{"compound": "VRhIr", "space_group": "Cmcm", "method": "r²SCAN", "nearest neighbours (V–Rh) [Å]": 2.61, "nearest neighbours (V–Ir) [Å]": 2.66}
{"compound": "monoclinic gallium(III) oxide", "system": "Cd replacing Ga (CdGa)", "method": "the study of a defect (r²SCAN, against HSE06's band edges)", "defect's formation energy in mid-gap, under the growth that favours it [eV]": 1.76}
{"compound": "scandium tellurate (Sc2TeO6)", "space_group": "P321, no. 150", "system": "(03-32) slab", "method": "r²SCAN", "remark": "about 0.4 eV more on a face of like energy", "surface semilocal electron affinity [eV]": 3.75, "surface semilocal ionisation energy [eV]": 7.55}
{"compound": "BiZnInS4", "space_group": "Imma", "method": "HSE06 + spin-orbit coupling", "undoped Seebeck coefficient (a, 900 K) [μV/K]": -481, "undoped Seebeck coefficient (b, 900 K) [μV/K]": -294, "undoped Seebeck coefficient (c, 900 K) [μV/K]": -408}
{"compound": "Y3GaS6", "space_group": "Cmc21", "system": "holes", "method": "r²SCAN + spin-orbit coupling", "highest power factor over relaxation time (300 K) [×10¹⁰ W/(m K² s)]": 9.6, "highest power factor over relaxation time (600 K) [×10¹⁰ W/(m K² s)]": 27, "highest power factor over relaxation time (900 K) [×10¹⁰ W/(m K² s)]": 38}
{"compound": "K2Ca4Si8O21", "space_group": "P-1, no. 2", "method": "r²SCAN shifted to the HSE06 gap", "onset of direct absorption at 1 per μm [eV]": 6.86, "calculated onset above band gap [eV]": 0.47, "onset of direct absorption at 10 per μm [eV]": 8.33, "direct absorption at 589 nm [per μm]": 0.00, "efficiency of an ideal solar cell 0.5 μm thick by direct absorption [%]": 0.0}
{"compound": "MnThTe3", "space_group": "Cmcm", "method": "r²SCAN+rVV10 shifted to the HSE06 gap", "refractive index at 589 nm (along a)": 4.41, "refractive index at 589 nm (along b)": 4.40, "refractive index at 589 nm (along c)": 4.45}
{"compound": "Zr7Ir3", "space_group": "P63mc, no. 186", "method": "r²SCAN", "electrons per atom (filled shells, Zr 4d)": 3.0, "band centre from the Fermi level (filled shells, Zr 4d) [eV]": -2.00, "electrons per atom (filled shells, Ir 5d)": 7.9, "band centre from the Fermi level (filled shells, Ir 5d) [eV]": -3.38}
{"compound": "Ti4In2C", "space_group": "Pnnm, no. 58", "method": "r²SCAN", "shear modulus [GPa]": 57, "Young's modulus [GPa]": 146}
{"compound": "zinc-blende indium(III) phosphide", "system": "Hf diffusing interstitially, +4 charge state", "method": "HSE", "migration barrier (in all three dimensions) [eV]": 2.55}
{"compound": "ordered ZrIn0.5Al0.5", "space_group": "P4/mmm, no. 123", "system": "(100) biaxial strain, ε_∥ = +1%, ε_⊥ = 0", "method": "HSE", "lowest optical phonon at the zone centre (negative if imaginary) [cm⁻¹]": 95.91}
{"compound": "V2O5", "space_group": "P21/c", "method": "r²SCAN+U, harmonic", "lowest optical phonon at Γ (negative if imaginary) by r2SCAN+U [cm⁻¹]": 61, "highest phonon at Γ without the LO shift by r2SCAN+U [cm⁻¹]": 1080, "lowest phonon among the waves that double the cell (negative if imaginary) by r2SCAN+U [cm⁻¹]": 45, "most imaginary phonon (negative, or 0 if there is none) by r2SCAN+U [cm⁻¹]": 0, "top of the phonon spectrum by r2SCAN+U [cm⁻¹]": 1086, "mean phonon frequency by r2SCAN+U [cm⁻¹]": 413, "expt.": "V2O5 (Pmmn): highest zone-centre phonon 992 cm⁻¹ (Raman spectroscopy)"}
{"compound": "moganite (silicon dioxide)", "system": "Al replacing Si (AlSi), Wyck. 8f, x/a = 0.17, y/b = 0.25, z/c = 0.15", "method": "r²SCAN with HSE06 band edges", "remark": "further charges may be stable", "zero phonon line (electron capture at charge 0) [eV]": 5.23, "relaxation energy (electron capture at charge 0) [eV]": 1.40, "mean phonon energy (electron capture at charge 0) [meV]": 91, "lower bound on the Huang Rhys factor (electron capture at charge 0)": 15.4, "classical barrier to nonradiative capture (electron capture at charge 0) [eV]": 2.61, "emission peak if radiative (electron capture at charge 0) [eV]": 3.83}
{"compound": "GeSi5", "space_group": "C2/m, no. 12", "method": "HSE", "energy of formation [eV per atom]": 0.01}
{"compound": "SrLaRh4 (100)", "space_group": "F-43m, no. 216", "system": "outermost layer a half-occupied layer of La, subsurface 2 Rh", "method": "r²SCAN", "tensile surface stress averaged over directions [N/m]": 0.8}
{"compound": "spinel MnSc2Se4 (111)", "system": "outermost layer a half-occupied layer of Sc, subsurface Mn", "method": "r²SCAN", "outer atoms move out from slab middle (Sc) [Å]": -0.55}
{"compound": "Ba3Sr2Sn4O13", "space_group": "Cmcm", "method": "HSE", "calculated least direct gap [eV]": 3.09, "calculated band gap with spin-orbit coupling [eV]": 3.05}
{"compound": "Ti6CrSb2", "space_group": "Amm2", "method": "MACE-MPA-0 (machine-learned potential)", "remark": "doubtful: it relaxed to a cell whose proportions differ from the given one's by over 8%", "elastic constant C44 [GPa]": 74.90, "Poisson's ratio (Hill average)": 0.320, "longitudinal speed of sound in a polycrystal [km/s]": 5.381, "transverse speed of sound in a polycrystal [km/s]": 2.771, "elastic Debye temperature [K]": 355.3}
{"compound": "Mn22NiC6", "space_group": "Fm-3m, no. 225", "method": "r²SCAN", "plasma frequency [eV]": 0.83, "rms Fermi velocity [×10⁵ m/s]": 0.78, "resistivity times mean free path [×10⁻¹⁶ Ω m²]": 61.1}
{"compound": "beta-gallium(II) sulfide", "method": "r²SCAN", "shear modulus [GPa]": 17, "Young's modulus [GPa]": 42}
{"compound": "CrZn3", "space_group": "I4/mmm, no. 139", "system": "(001)-layered antiferromagnetic order", "method": "GGA-PBEsol", "density of states within about 0.4 eV of the Fermi level [states/eV per atom]": 0.739, "largest spin moment on one atom [μB]": 2.722, "energy relative to the ferromagnetic start [meV per Cr atom]": 139.5}
{"compound": "ordered Zr2Se0.5S0.5", "space_group": "C2/m, no. 12", "method": "SevenNet-0 (machine-learned potential)", "energy of formation [eV per atom]": -0.96}
{"compound": "LaCoAs2", "space_group": "P4/nmm", "system": "(201) surface", "method": "r²SCAN", "work function [eV]": 3.84}
{"compound": "MgZr12Al3", "space_group": "P-6m2, no. 187", "method": "r²SCAN", "net moment [μB per atom]": 0.00}